Simulation summary

## orthorhombic ClCrPo in Pmmn
r2SCAN+rVV10 results
mean atomic volume: 26 Å³/atom

## In2S in Cmcm
DFT-HSE06 results
lowest q = 0 optical phonon frequency ν_opt (minus sign if imaginary): -35.91 1/cm

## tetragonal F11Ir2K in I4/mcm
DFT-r2SCAN results
Ir–F nearest-neighbor distance: 1.85 Å
K–F nearest-neighbor distance: 2.75 Å

## rhombohedral Ag2Cl6Zr in R-3
HSE06+D3(BJ) results
remark: without LO-TO splitting
ω_max(Γ): 334 1/cm

## Ta2FePtSn2 in I-42d
HSE06 + spin-orbit coupling results
intrinsic carrier concentration at 900 K: 8.4e+16 per cm³

## monoclinic BaMoO6Se in P2_1/c, La_Ba
r2SCAN with HSE06 band edges results
remark: further charges may be stable
unpaired electron count at charge +1: 0.00
unpaired electron count at charge 0: 1

## beta-NOTa in P2_1/c, ε_biax = -2% in the (001) plane
DFT-PBEsol results
mean atomic volume: 10 Å³/atom
experimental value: unstrained NOTa (P21/c): volume = 10.76 Å³/atom (diffraction)

## tetragonal CmFeAsO in P4/nmm
DFT-r2SCAN results
Cm–O nearest-neighbor distance: 2.31 Å
Fe–As nearest-neighbor distance: 2.43 Å

## Cu2InGaTe4 in I-4, at 300 K
r2SCAN+rVV10 results
cubic anharmonicity of the forces at classical thermal amplitudes as a percentage of the harmonic term: 21
percentage share of four-phonon interactions in the scattering of heat-conducting phonons: 16
coherences' conductivity κC as a percentage of total lattice thermal conductivity: 1

## two-layer pseudowollastonite (CaO3Si), Li_Ca, at (0.09, 0.24, 0.5), Wyckoff 8f
DD-RSH-CAM results
remark: further charges may be stable
(0/-) thermodynamic transition level above the valence band edge: 2.77 eV
(0/-) thermodynamic transition level below the conduction band edge: 6.15 eV

## cubic Al2CPtTi3 in Fd-3m
DFT-r2SCAN results
EFG tensor eigenvalue Vzz for Ti: -5.09 ×10²¹ V/m²
electric field gradient asymmetry η at the titanium nucleus: 0.38
absolute value of the nuclear quadrupole coupling constant of titanium: 30.4 MHz
highest-frequency Ti NQR line: 6.41 MHz
EFG tensor eigenvalue Vzz for Al: 0.22 ×10²¹ V/m²
electric field gradient asymmetry η at the aluminum nucleus: 0.00

## B2 SmZn
DFT-r2SCAN results
orbital-resolved DOS at EF for Sm 5d (eV⁻¹ per Sm atom): 1.71
orbital-resolved DOS at EF for Zn 3d (eV⁻¹ per Zn atom): 0.024

## CsSrFe2Br8 in P-1
r2SCAN+U+rVV10 results
E(VB) − E(VB−1) in the spin channel of the valence-band maximum: 0.72 eV

## IrAl6Si2 in P-62m
DFT-r2SCAN results
unscreened Drude plasma frequency ħω_p: 5.24 eV
smallest eigenvalue of the unscreened plasma frequency tensor: 4.26 eV
lowest plasmon energy: 18.19 eV
opaque-surface solar absorptance α_sol: 38 %
visible light transmittance of a 10 nm film: 9 %
spectral extent of optical hyperbolicity: 0.00 eV

## wurtzite CSi, Co_Si
DFT-HSE06 results
(+/0) thermodynamic transition level above the valence band edge: 0.82 eV
(+/0) thermodynamic transition level below the conduction band edge: 2.34 eV
(0/-) thermodynamic transition level above the valence band edge: 1.19 eV
(0/-) thermodynamic transition level below the conduction band edge: 1.97 eV
(-/2-) thermodynamic transition level above the valence band edge: 1.66 eV
(-/2-) thermodynamic transition level below the conduction band edge: 1.50 eV

## trigonal Gd2O2Se in P-3m1, at a temperature of 600 K
DFT-r2SCAN results
intragrain lattice thermal conductivity along a for a grain size of 100 nm: 5.2 W/(m·K)
grain-interior phonon thermal conductivity parallel to b at 100 nm grain size: 5.2 W/(m·K)
intragranular κ_lat along the c axis (grain size 100 nm): 3.3 W/(m·K)

## monoclinic AsO4V in P2_1/c
DFT-r2SCAN results
μ_0M_s: 0.34 T

## tetragonal ordered CuIn0.5Al0.5Te2 in I-4, N_Te, Δμ at the growth limit of lowest defect ΔHf
r2SCAN+rVV10 with HSE06 band edges results
energy of formation for net charge 0 with the electron chemical potential at the VBM: 3.83 eV
energy of formation for net charge -1 with the electron chemical potential at the VBM: 3.88 eV

## tetragonal Ca2H5Ir in I4mm
DFT-r2SCAN results
elastic shear modulus: 40.1 GPa
Young's modulus E: 97.1 GPa
Poisson's ratio (μ): 0.21
density: 4.90 g cm⁻³
bulk modulus B: 55.9 GPa
AU: 0.12
experimental value: Ca2H5Ir (fluorite-type metal lattice, Fm-3m): density = 4.8 g/cm³

## rhombohedral CrMn2O6Ta in R3
r2SCAN+U results
bulk modulus divided by modulus of rigidity: 2.17
longitudinal wave velocity: 6.96 km/s
S-wave velocity VS: 3.72 km/s
vm: 4.15 km/s
Debye temperature TD: 557 K
κph,min: 1.6 W/(m·K)

## SrFeOS in P21/m
DFT-r2SCAN results
hole effective mass along b: 2.9 m0
valence-band hole effective mass at an angle of 6° to c: 43 m0

## Mg8Pt2Au in C2/m
DFT-r2SCAN results
incompressibility: 63 GPa

## tetragonal InPtRh2 in I4/mmm, Ag_In, 1-in-8 replacement
DFT-PBEsol results
DOS within ~0.4 eV of EF: 1.112 states/eV per atom

## tetragonal CaFeSn3 in I4mm, V_Sn⁰ (2-fold site), supercell of 25 atoms
DFT-r2SCAN results
average outward displacement of the defect's nearest neighbors: -1.338 Å
displacement d_max of the most displaced host atom: 1.349 Å